PET-OMat-S+D3(BJ) (machine-learned potential) run on Sb2Se2Te in R3m, No. 160, -3% uniaxial strain along [0001] finished: average volume per atom = 28 Å³ per atom; vs experimental value: unstrained Sb2Se2Te (R3m): volume = 28.79 Å³/atom (diffraction)
HSE06 with spin–orbit coupling run on Sr2MgP2 in Cmc21, No. 36, p-type carriers finished: Seebeck coefficient α for a doping density of 1e+18/cm³ at 300 K = 495 uV/K, Seebeck coefficient α for a doping density of 1e+19/cm³ at 300 K = 302 uV/K, Seebeck coefficient α for a doping density of 1e+20/cm³ at 300 K = 149 uV/K, Seebeck coefficient α for a doping density of 1e+21/cm³ at 300 K = 63 uV/K
r2SCAN with spin–orbit coupling run on Ba2V(BO3)2 in C2/m, No. 12 finished: MAE per unit volume = 0.015 MJ/m³, magnetocrystalline anisotropy (MCA) = 0.013 meV per magnetic atom
DFT (r2SCAN) run on CeRu4B4 in I41/acd, No. 142 finished: average volume per atom = 12 Å³ per atom